Compound	Symmetry	Case	Theory	Remark	Result	experimental value
MgNi4O8	R-3m	-	r2SCAN+U	-	ΔE to next VB (same spin) 0.26 eV	-
Na2USnTe4	P2/m	-	r2SCAN+rVV10	-	EFG Vzz (Sn) 2.25 ×10²¹ V/m²; electric field gradient asymmetry η at the tin nucleus 0.33	-
K6NiC8	I4/mmm	-	the Bethe-Salpeter equation (on r2SCAN's bands)	-	Bethe-Salpeter binding energy Eb of the first singlet exciton 1.224 eV; E(first bright exciton) − E(S1) 0.000 meV; energy of the first non-dark singlet exciton relative to the lowest singlet 0.000 meV; total oscillator strength of the lowest bright exciton 0.20 per nm³; oscillator strength of the first bright exciton along its strongest polarization direction 0.6 per nm³; exciton singlet–triplet splitting 361.0 meV	-
Ag3SnTe3	R-3	-	r2SCAN+rVV10	-	CIE L* 74; redness (a*) -3; b* coordinate in CIELAB colour space 0.00; C* 3	-
CoSi2(110)–ZrS3 monolayer interface	-	-	r2SCAN+rVV10	-	unrelaxed interfacial cleavage energy 1.014 J/m^2; interlayer distance 2.597 Å; work function Φ of the contact 5.052 eV; change in vacuum level upon adsorption of the 2D material -0.271 eV	-
Ti4CN	P21/c	(11-1) surface	r²SCAN	-	E_vac − EF 3.52 eV	-
Ti2ZrSe5Te	P3m1	(0001) in-plane biaxial strain of +1.5%	optPBE-vdW	doubtful: the average over energy may be far from the value at the Fermi level itself, and can even change the other way	average DOS within approximately ±0.2 eV of the Fermi level 0.277 states/eV per atom	-
Re3S4Br	P21/c	-	r²SCAN	-	shear modulus μ 16.7 GPa; elastic modulus (E) 39.2 GPa; Poisson's coefficient ν 0.17; ρ 6.65 g/cm^3; bulk modulus 15.0 GPa; universal anisotropy factor AU 4.6	-
FeCo8	I4/mmm	-	r²SCAN	-	ωp 7.06 eV; rms band velocity at the Fermi level 5.43 ×10⁵ m/s; resistivity–mean free path product (ρλ) 7.15 ×10⁻¹⁶ Ω m²; ħω_p,min 7.02 eV; maximum Drude plasma frequency 7.16 eV; resistivity–mean free path product along the best axis 6.39 ×10⁻¹⁶ Ω m²	-
ZrNbO4	C2/c	-	r²SCAN	-	highest magnetic moment on any atom 0.43 Bohr magnetons; spontaneous magnetization 0.00 T; E(lowest non-FM order) − E(FM) -8 meV per magnetic atom	-
antifluorite dimagnesium carbide	-	(001) in-plane biaxial strain of -0.75%	HSE06	-	V/N 13.0 A^3/atom	-
Y2SiI2	P-3m1	-	r2SCAN+rVV10	-	magnitude of the I quadrupole coupling constant 27.6 MHz; highest I NQR frequency 8.29 MHz	-
tetragonal Na2HgO2(110) on top of β-PbF2(110)	-	-	r2SCAN+rVV10 with HSE06 band edges	-	VBM of the film relative to the substrate 0.966 eV; CBM of the film relative to the substrate -1.67 eV	-
C6H2Cl2O4	P21/c	-	r2SCAN+D3(BJ)	doubtful: it includes the strain energy of another functional's geometry	E_form -0.55 eV per atom	-
RbCN5O2	P1	Si substituting for N (site 4 of 5), 1 in 20	HSE06	-	unit cell dimension a 5.245 Å; b-axis lattice constant 6.872 Å; c-axis length 9.407 Å; doped-site bond distance d_avg, averaged over the 2 nearest neighbours 1.590 Å; change in average atomic volume 8.171 %	-
SnGeTe2	R-3m	-	HSE06 + spin-orbit coupling	-	undoped a-axis Seebeck coefficient at room temperature 201 μV/K; undoped a-axis Seebeck coefficient at 600 K 144 μV/K; undoped a-axis Seebeck coefficient at 900 K 85 μV/K; c-axis Seebeck coefficient αc (undoped, T = 300 K) -121 μV/K; c-axis Seebeck coefficient αc (undoped, T = 600 K) -19 μV/K; c-axis Seebeck coefficient αc (undoped, T = 900 K) -10 μV/K	-
FePdSbO5	P-1	-	r2SCAN+U+rVV10	-	E_form -1.37 eV per atom	-
Ag2Pd(SO4)2	P-1	-	r²SCAN	-	S–O nearest-neighbor distance 1.46 Å; Pd–O nearest-neighbor distance 2.03 Å; Ag–O nearest-neighbor distance 2.42 Å	-
Ra2CuMn(P2O7)2	P1	-	HSE06	-	max. abs. magnetic moment per Mn atom (within atomic spheres) 4.16 Bohr magnetons; max. abs. magnetic moment per Cu atom (within atomic spheres) 0.79 Bohr magnetons	-
manganese tungstate (MnWO4)	P2/c	-	r2SCAN, under hydrostatic pressure	-	bulk modulus B 137 GPa	bulk modulus 131 GPa (single crystal, high-pressure single-crystal diffraction of Macavei and Schulz)
Cs2CuNbSe4	Fddd	at 300 K	r2SCAN+rVV10	-	lattice thermal conductivity along the a axis 1.6 W/mK; lattice thermal conductivity along the b axis 0.61 W/mK; c-axis phonon thermal conductivity kph 0.30 W/mK	-
LiCaYBr6	P-31c	Cr-for-Li substitution (Cr_Li)	r2SCAN+rVV10 with HSE06 band edges	-	ZPL for capture of a valence-band hole (initial charge state 0) 3.16 eV; relaxation energy for hole capture in charge state 0 0.78 eV; mean phonon energy of the q → q + 1 hole-capture transition with q = 0 19 meV; lower bound to the Huang-Rhys S factor for hole capture at a centre in charge state 0 40.2; classical hole capture barrier (q = 0) 1.82 eV; photoluminescence peak energy for radiative recombination of a valence-band hole with the defect in charge state 0 2.38 eV	-
rock-salt calcium telluride	Fm-3m	-	HSE06	-	calculated minimum direct band gap 3.51 eV; calculated Eg^SOC 1.98 eV; calculated lowest direct energy gap with spin–orbit effects 3.26 eV	optical gap 4.1 eV
magnesium telluride (MgTe)	P42/mnm	-	r2SCAN+rVV10	-	E_hull 38 meV per atom; atomisation energy per atom 3.15 eV per atom; ρ 3.63 g/cm^3; formation energy per atom including spin-orbit coupling -0.982 eV per atom	MgTe (P63mc): formation enthalpy -208 kJ/mol, or -1.08 eV/atom (powder, tabulated experimental enthalpy); MgTe (hexagonal, P63mc): density 3.86 g/cm³; MgTe (phase not stated): cohesive energy 571 kJ/mol (heats of formation)
BaRh2Cu	R-3m	-	r²SCAN	-	ε1 at 633 nm 3.6; ε″(633 nm) 17	-
V3Cr3Si2	R32	-	r²SCAN	-	mean atoms-in-molecules (AIM) basin volume for V 10.0 Å3; mean atoms-in-molecules (AIM) basin volume for Cr 11.4 Å3; mean atoms-in-molecules (AIM) basin volume for Si 15.6 Å3	-
BaCa2CdS4	Cmcm	-	r2SCAN+rVV10	-	magnitude of the Ca quadrupole coupling constant 1.62 MHz; highest Ca NQR frequency 0.346 MHz; EFG Vzz (Cd) 0.99 ×10²¹ V/m²; electric field gradient asymmetry η at the cadmium nucleus 0.58	-
Rb2CuCl4	P4/mmm	-	HSE06	-	calculated minimum direct band gap 3.00 eV	-
K2FePu3O12	C2/m	-	r2SCAN+U	-	magnetic moment on the iron atom 3.91 Bohr magnetons	-
Fe2PdAl2B2	Cmmm	-	PBEsol	-	unit cell dimension a 2.876 Å; b-axis lattice constant 17.90 Å; c-axis length 2.815 Å; ρ 6.729 g/cm^3; average distance from each atom to its closest neighbor 2.129 Å; smallest first-neighbour distance of palladium 2.632 Å	-
P6/mmm NdGa2(0001) on R-3c Al2O3(0001)	-	-	r2SCAN+rVV10	this method failed a lab check: work of separation	work of separation W_sep 1.96 J/m^2	-
TaPTe	C2/m	-	SG4	-	average DOS within approximately ±0.4 eV of the Fermi level 0.461 states/eV per atom	-